At the r2SCAN with HSE06 band edges level, an Al-for-Zr substitution (Al_{Zr}) in triclinic CaZrGeO5 [P-1, triclinic] (site at 0 0 0, multiplicity 1, Wyckoff letter a) (remark: further charges may be stable) shows a unpaired electrons (charge 0) of 1 and a unpaired electrons (charge -1) of 0.00. At the MS-B86bl level, orthorhombic NiAuIn [Imma, orthorhombic] (+1.6% [010] uniaxial strain, lateral dimensions fixed) shows a calculated band gap of 0.0 eV. At the r2SCAN+U level, triclinic CrO(PO4) [P-1, triclinic] shows an elastic constant (C24) of 6.3 GPa, an elastic constant (C25) of 6.3 GPa, an elastic constant (C26) of -2.1 GPa, an elastic constant (C34) of 4.4 GPa, an elastic constant (C35) of 33.2 GPa and an elastic constant (C36) of 6.5 GPa. According to r2SCAN+U, monoclinic Y2NiRuO6 [P2_1/c, monoclinic] (evaluated at temperature T = 300 K) has a lattice thermal conductivity of 6.5 W/(m K), an isotopically pure lattice thermal conductivity of 6.5 W/(m K), a lattice thermal conductivity in 100 nm grains of 4.3 W/(m K), a lattice thermal diffusivity of 2.3 mm²/s, an isochoric heat capacity of 2.89 MJ/(m³ K) and a heat capacity weighted anharmonic linewidth percent of frequency of 1.9. At the HISS level, triclinic C18H12N2Se2 [P-1, triclinic] (remark: doubtful: the result may owe much to the strain of another method's geometry) shows a density of states within about 0.4 eV of the Fermi level of 0.051 states/eV per atom. At the r2SCAN level, hexagonal La3Mg2Pt3 [P6_3/mcm, hexagonal] shows a field gradient Vzz (La) of 8.14 ×10²¹ V/m², a field gradient's asymmetry (La) of 0.67, a quadrupole coupling size (La) of 40.5 MHz, a highest NQR line (La) of 8.27 MHz, a field gradient Vzz (Mg) of -0.14 ×10²¹ V/m² and a field gradient's asymmetry (Mg) of 0.00. According to r2SCAN+rVV10, the ZrSi2(010)/NaCl(100) interface has a shortest distance across of 2.80 Å. According to PBEsol, CuAgBi2O4 [C2/m] (remark: doubtful) has a hole mass (harmonic mean over directions) of 1.912 m_e. According to r2SCAN+rVV10, orthorhombic BiSBr [Pnma, orthorhombic] has an energy above hull of 16 meV/atom, a cohesive energy of 3.01 eV/atom, a density of 6.10 g/cm³ and a formation energy with spin-orbit coupling of -0.530 eV/atom. In experiments on it, the density is 6.83 g/cm³ (298 K, X-ray) and the formation enthalpy is -168.2 kJ/mol (powder, 298 K, decomposition pressure measurements). According to PBEsol+DMFT, cubic Fe6GaGe [Fm-3m, cubic] has a largest lasting moment of a d shell in the paramagnet of 1.741 μB and a largest instantaneous moment of a d shell of 2.306 μB. According to r2SCAN, hexagonal Sc3RuAl3Si2 [P-62m, hexagonal] has a nearest neighbours (Al–Si) of 2.57 Å, a nearest neighbours (Ru–Al) of 2.57 Å and a nearest neighbours (Sc–Ru) of 2.79 Å. At the r2SCAN+rVV10 level, monoclinic ordered In0.5Al0.5F3 [C2/m, monoclinic] shows an energy above hull of 80 meV/atom, a cohesive energy of 4.76 eV/atom and a density of 4.49 g/cm³. At the r2SCAN level, margarosanite (Ca2PbSi3O9) shows an energy above hull of 0.0 meV/atom, a cohesive energy of 6.08 eV/atom, a density of 4.35 g/cm³ and a formation energy with spin-orbit coupling of -2.957 eV/atom. In experiments on it, the density is 4.31 g/cm³ (margarosanite). According to LDA, orthorhombic CSe2 [Pnma, orthorhombic] has a hole mass (harmonic mean over directions) of 1.103 m_e. At the r2SCAN+rVV10 level, the SrMg2Bi2(10-11)/CaMg2Bi2(10-11) interface shows a work of separation of 1.02 J/m², a shortest distance across of 2.91 Å and an interface dipole of -0.194 eV. At the r2SCAN level, orthorhombic Zn3Al [Pmmm, orthorhombic] shows an absorption of a small sphere in water (400 to 700 nm) of 6.4 μm²/μm³ and an absorption of a small sphere in water (700 to 1350 nm) of 0.38 μm²/μm³.